First-principles data

* UAsN [#139]: r2SCAN+rVV10 theoretical band gap 0.00 eV
* AuRbP [#64], start: r²SCAN: GW (G0W0@r2SCAN) theoretical band gap 1.58 eV
* VTaN2 [#25], on the lattice of TaNbN2: DFT-PBEsol theoretical band gap 0.00 eV
* 1T-HfSe2 [#164], 2D slab, 3 layers: DFT (LDA) theoretical band gap 0.31 eV; vs observed: bulk HfSe2 (CdI2 type, P-3m1): band gap = 1.13 eV (indirect, optical absorption)
* Mn3Pb2Ge2O12 [#148]: DFT-HSE06 theoretical band gap 0.47 eV
* GaNH2F2 [#20]: HSE06+D3 theoretical band gap 5.79 eV
* ZrMg14Li [#38]: DFT-PBE theoretical band gap 0.00 eV
* Cr3MnO6 [#73]: DFT-r2SCAN theoretical band gap 1.00 eV
* GaIn3N4 [#156], +3.6% biaxial strain in the (10-10) plane: DFT-PBE theoretical band gap 0.00 eV
* AlLaO3 [#140]: DFT-r2SCAN theoretical band gap 4.06 eV; vs observed: AlLaO3 (R-3c): band gap = 5.6 eV (single crystal, optical measurement)
* SiO2 [Cc], at 9 GPa: GW (G0W0@PBE) theoretical band gap 9.17 eV; vs observed: SiO2 (amorphous, fused silica) at ambient pressure: band gap = 9.0 eV (298 K)
* NbTaNa2O6 [#225], at 2.5 GPa: HSE06@PBE theoretical band gap 3.87 eV